Calculated properties

Task: estimate the r²SCAN+rVV10 result for B1 Ba1 F2 Ga1 O3 in P6_3/m, #176.
Answer: B_0 84 GPa

Q: What does rigid-ion Morse (force field) give for Ge2 O6 Sn1 in C2, #5?
A: The B_0 is 10 GPa.

Task: estimate the PBEsol result for zinc-blende InAs in F-43m, #216.
Answer: B_0 56 GPa
Experimentally, InAs (F-43m) has a bulk modulus of 59.2 GPa (4-coordinated).

Q: What does PBEsol give for Ge1 Si1 in P-3m1, #164 (ε_[0001] = +1.2%, uniaxial)?
A: The B_0 is 78 GPa.

Q: What does r2SCAN give for Fe1 P1 Re1 in P-62m, #189?
A: The B_0 is 279 GPa.

Task: estimate the PBEsol result for Cd1 Te4 Tl2 in I-4, #82.
Answer: B_0 24 GPa

Q: What does PBEsol give for zinc-blende ZnSe in F-43m (-2% biaxial strain in the (001) plane)?
A: The B_0 is 71 GPa.
As measured, unstrained ZnSe (F-43m) has a bulk modulus of 64.57 GPa.

Task: estimate the r2SCAN result for Cu1 Sc1 Sn1 in F-43m, #216.
Answer: B_0 94 GPa

Task: estimate the PBE result for rock-salt MgTe.
Answer: B_0 46 GPa

Q: What does PET-OMAD-S (machine-learned potential) give for rock-salt KCl?
A: The B_0 is 18 GPa.
In experiments on it, the bulk modulus is 17.4 GPa (NaCl structure, 298 K, adiabatic).

Q: What does PET-OMAD-S (machine-learned potential) give for Ga3As2Sb in I-4m2?
A: The B_0 is 57 GPa.

Q: What does PBE give for Br1 Cl1 Na2 in R-3m, #166?
A: The B_0 is 21 GPa.

Q: What does PET-OMAD-S (machine-learned potential) give for zircon-type LuVO4 in I41/amd?
A: The B_0 is 111 GPa.
Experiment gives it a bulk modulus of 147 GPa (powder, high-pressure X-ray diffraction in methanol-ethanol).

Task: estimate the PBEsol result for Ag1 Ga1 Ru1 Ti1 in I-4m2, #119 (in the unit cell of TiRuAgAl).
Answer: B_0 172 GPa

Task: estimate the PBEsol result for Ag3 Br4 K1 in Pm-3m, #221.
Answer: B_0 39 GPa

Task: estimate the PET-OMAD-S (machine-learned potential) result for niningerite (MgS) (pressure: 15 GPa).
Answer: B_0 160 GPa
Experimentally, MgS (Fm-3m) has a bulk modulus of 78.9 GPa (powder, high-pressure equation of state).

Q: What does PBEsol give for AlB2-type ScB2 in P6/mmm, #191?
A: The B_0 is 201 GPa.
When it is measured, the bulk modulus is 196 GPa (powder, high-pressure X-ray diffraction).

Task: estimate the r²SCAN+rVV10 result for Ag1 Bi1 Se2 in P-3m1, #164.
Answer: B_0 65 GPa

Task: estimate the PET-OMAD-S (machine-learned potential) result for CuIn4GaS8 in F-43m.
Answer: B_0 74 GPa

Task: estimate the PBE result for Er1 Ir4 Sc1 Si4 in P4mm, #99.
Answer: B_0 186 GPa

Q: What does PBEsol give for In3PAsSb in P3m1?
A: The B_0 is 53 GPa.

Task: estimate the PET-OMat-S (machine-learned potential) result for TiNbN2 in P-6m2.
Answer: B_0 281 GPa

Q: What does r²SCAN+rVV10 give for Cd2 Pt1 S4 in Cmmm, #65?
A: The B_0 is 67 GPa.

Task: estimate the MACE-MPA-0 (machine-learned potential) result for C2 Si1 Ti1 in P3m1, #156.
Answer: B_0 154 GPa

Q: What does PBE give for Na3(OH)2Br in P21/m?
A: The B_0 is 9 GPa.

Task: estimate the PBEsol result for Al3 As1 P2 in P3m1, #156.
Answer: B_0 82 GPa

Task: estimate the r2SCAN result for Hf1 N4 Nb2 Ta1 in P-6m2, #187.
Answer: B_0 322 GPa

Q: What does r2SCAN give for C4 Gd1 Mo4 in I4/m, #87?
A: The B_0 is 207 GPa.

Task: estimate the r2SCAN result for Al3 Gd1 in Pm-3m, #221.
Answer: B_0 80 GPa

Task: estimate the PBE result for I4 K1 Rb3 in Pm-3m, #221.
Answer: B_0 10 GPa

Q: What does PET-OMat-S (machine-learned potential) give for Ag2 Ir1 Pt1 in P4/mmm, #123?
A: The B_0 is 163 GPa.

Q: What does r2SCAN give for Ni1 Pt1 Zr4 in I422, #97?
A: The B_0 is 136 GPa.